DFT results

Calculations on BaNiN3 (C2/m) with r²SCAN with spin–orbit coupling (remark: The undoped crystal's own electrons and holes change the coefficient by 10 μV/K or more up to 10¹⁹ per cm³ at 600 K and up to 10²⁰ at 900 K, and the second set's often at heavier doping and lower temperature too. Those values, of which some even have their sign reversed, hang on the gap, and on giving electrons and holes the same relaxation time. r2SCAN usually makes a gap too narrow. HSE06 gives these bands a gap of 1.66 eV; The holes are so heavy that they may hop rather than move in bands, which the calculation assumes) yield a ratio of electrical conductivity to relaxation time along the highest-conductivity axis at room temperature without doping of 8.6e-05 ×10¹⁸ per Ω m s, a ratio of electrical conductivity to relaxation time along the highest-conductivity axis at 600 K without doping of 0.050 ×10¹⁸ per Ω m s, a ratio of electrical conductivity to relaxation time along the highest-conductivity axis at 900 K without doping of 0.43 ×10¹⁸ per Ω m s, an undoped electrical conductivity over relaxation time along the second principal axis at room temperature of 7.5e-05 ×10¹⁸ per Ω m s, an undoped electrical conductivity over relaxation time along the second principal axis at 600 K of 0.044 ×10¹⁸ per Ω m s and an undoped electrical conductivity over relaxation time along the second principal axis at 900 K of 0.34 ×10¹⁸ per Ω m s.
With MACE-MPA-0 (machine-learned potential), we obtain for Re3PtS4Te4 (R3m) an average volume per atom of 23.2 A^3/atom.
Calculations on monoclinic tricalcium silicate (Cm) with r2SCAN yield an effective mass of holes at 4° to the ab-plane normal of 2.2 mₑ, a b-axis hole mass mh,b of 7.2 mₑ and a hole mass 4° off the a-axis of 13 mₑ.
With r2SCAN, we obtain for Mn2VAl (P4/mmm) a Mn atomic magnetic moment μ(Mn) of 3.30 μB, a V atomic magnetic moment μ(V) of -1.98 μB and an Al atomic magnetic moment μ(Al) of -0.12 μB. As measured, Mn2VAl (Fm-3m) has an ordered moment of 1.5 μB (for Mn, give or take 0.3, by neutron diffraction) and an ordered moment of 0.9 μB (for V, by neutron diffraction).
With r2SCAN, we obtain for VCo2Rh (P4/mmm) a ρλ figure of merit along the worst transport axis of 13.4 ×10⁻¹⁶ Ω m² and a transport spin polarisation of -61 %.
With r²SCAN+U and HSE06, we obtain for MnInTaO6 (P4_2nm) a frequency of the strongest IR mode of 434 cm⁻¹, an absolute infrared intensity of the most intense band of 2732 km/mol, a combined IR intensity of all vibrational modes of 12481 km/mol and a largest ωLO among the polar modes of 809 cm⁻¹.
With r²SCAN+rVV10, we obtain for MgPSeS2 (C2/m) (T = 300 K) a lattice thermal conductivity along the a axis within a single 100 nm grain of 4.9 W/mK, a lattice thermal conductivity along the b axis within a single 100 nm grain of 4.8 W/mK and a c-axis lattice thermal conductivity of a single 100 nm grain of 1.2 W/mK.
Calculations on a silver substitutional on strontium (8-fold site) in β-strontium orthosilicate (P2_1/c) (1 out of 8) with BLYP yield a total spin moment per cell of 0.999 μB and a maximum atom-resolved spin moment of 0.388 μB.